Simulation summary

Crystal	Symmetry	System	Method	Remark	Result	expt.
monoclinic AlBiSe	P21/m, #11	uniaxial [010] strain of -1.2%	r2SCAN+D3(BJ)	-	energy difference ΔE with respect to the unstrained lattice 0.933 meV/atom; stress along the uniaxial loading direction (positive for tension) -0.837 GPa	-
orthorhombic MgHf2O5	Cmcm, #63	native O interstitial	hybrid DFT (HSE06)	-	double acceptor level (-/2-) above Ev 3.71 eV; double acceptor level (-/2-) below Ec 2.74 eV	-
orthorhombic CsCe2Se6	Immm, #71	-	r2SCAN+rVV10	-	magnetic moment per atom 0.00 μ_B/atom	-
Y4AsTe3	I4/mmm	-	r2SCAN+rVV10	-	stiffness coefficient c11 180 GPa; stiffness coefficient c12 18.0 GPa; stiffness coefficient c13 20.6 GPa; stiffness coefficient c33 151 GPa; stiffness coefficient c44 19.8 GPa; stiffness coefficient c66 20.4 GPa	-
monoclinic Ga2V4O9	C2/c, #15	-	r2SCAN+U	-	slope of Eg versus pressure -5.4 meV/GPa; computed ∂Eg/∂(ln V) 1.22 eV; computed volume deformation potential of the minimum direct band gap 1.10 eV; relative change in magnetic moment per unit volumetric strain, (dM/M)/(dV/V) 0.22; K 226 GPa	-
R-3m CuCrO2(11-20) on P63/mmc MoSe2(0001)	-	-	r2SCAN+rVV10 with HSE06 band edges	-	valence-band edge of CuCrO2 above that of MoSe2 -0.101 eV; conduction-band edge of CuCrO2 above that of MoSe2 1.76 eV	-
tetragonal InAlPBi	P-4m2, #115	-	DFT (LDA)	-	polycrystalline shear modulus in the Voigt-Reuss-Hill approximation 24.58 GPa; Young's modulus (Voigt–Reuss–Hill average) 64.49 GPa; single-crystal elastic constant C11 92.63 GPa; single-crystal elastic constant C12 34.23 GPa; single-crystal elastic constant C13 44.86 GPa; single-crystal elastic constant C33 81.04 GPa	-
rhombohedral scandium iodide (ScI3)	R-3, #148	F dopant on an I site, optimal growth conditions for forming the defect	r2SCAN+rVV10 with HSE06 band edges	-	formation energy at the VBM for charge state 0 0.51 eV	-
W(110)/1L-ZrSe3	-	-	r2SCAN+rVV10 with HSE06 band edges	the sheet didn't stay whole; this method failed a lab check: a barrier's change between two contacts, against spectra	n-type Schottky barrier 0.109 eV; p-type Schottky barrier 1.11 eV	-
Hf3Sn5S12	Pm	-	r2SCAN+rVV10	-	formation energy -1.10 eV atom⁻¹	-
Ni4B3 on top of β-Ga2O3(100)	-	-	r2SCAN with HSE06 band edges	this method failed its lab check	n-type Schottky barrier 0.34 eV; p-type Schottky barrier 3.84 eV	-
orthorhombic BiCu2S3	Fdd2, #43	-	DFT (r2SCAN)	metallic, and in good metals electrons carry most of the heat	Pugh ratio (K/G) 4.62; longitudinal wave speed cL 3.57 km s⁻¹; speed of sound (transverse waves) 1.46 km s⁻¹; average sound speed v_avg 1.65 km s⁻¹; Debye temperature 179 K; κL,min 0.48 W/m-K	-
triclinic C9H9ClCuN5	P-1, #2	-	hybrid DFT (HSE06)	-	computed band gap 3.79 eV	-
brannerite-type magnesium metavanadate	C2/m, #12	-	DFT (r2SCAN)	-	volume 11.2 Å³ per atom	volume 11.28 Å³/atom (diffraction)
CsNa2AsSe4	I-42m	-	hybrid DFT (HSE06)	-	computed minimum direct energy gap 2.445 eV; mh* (harmonic average over directions) 1.541 m0	-
hexagonal Y6FeGa2	P-62m, #189	-	DFT (r2SCAN)	-	bulk modulus K 56 GPa	-
CsCl-type ScAg	-	-	DFT (r2SCAN)	-	1D u_rms(Sc) at 0 K 0.050 angstrom; 1D u_rms(Ag) at 0 K 0.048 angstrom	-
orthorhombic Ba2GaGeAs	Pmmn, #59	-	r2SCAN+rVV10	-	ε1 at 633 nm 12; imaginary permittivity ε″ at 633 nm 10	-
CuGaW2O6	R3	+0.8% biaxial strain in the (0001) plane	DFT (r2SCAN)	-	density of states within about 0.2 eV of the Fermi energy 0.535 states/eV per atom; energy difference ΔE with respect to the unstrained lattice 1.318 meV/atom; direction-averaged in-plane stress σip (positive for tension) 2.426 GPa	-
Be2BPN4	I-42m	(111) surface	DFT (r2SCAN)	may be polar	surface energy per unit area 2.91 J m⁻²	-
Y2NiZnC	P4/mmm	-	MACE-MPA-0 (machine-learned potential)	without LO-TO splitting	top zone-centre optical mode 717 1/cm	-
CaMg4Zn2	Cmmm	-	DFT (r2SCAN)	-	plasma frequency 6.58 eV; square root of the mean-square Fermi velocity 9.17 ×10⁵ m/s; ρλ 10.8 ×10⁻¹⁶ Ω m²; plasma frequency along the direction where it is lowest 6.05 eV; ωp,max 6.98 eV; resistivity–mean free path product along the best axis 10.0 ×10⁻¹⁶ Ω m²	-
tetragonal ordered Hf0.5Zr0.5SiO4	I-4m2, #119	-	DFT (r2SCAN)	-	average frequency weighted by the Hf partial VDOS 166 1/cm; average frequency weighted by the Zr partial VDOS 242 1/cm; average frequency weighted by the Si partial VDOS 602 1/cm; average frequency weighted by the O partial VDOS 512 1/cm	-
orthorhombic SrCuScSe3	Pnma, #62	-	r2SCAN shifted to the HSE06 gap	-	computed blueshift of the absorption onset from the bandgap 0.65 eV; energy at which direct absorption first reaches 10 per micrometre 2.80 eV; direct contribution to the absorption coefficient at 589 nm 0.94 per μm; photovoltaic efficiency limit of a 0.5 μm film from direct optical transitions 15.5 %	-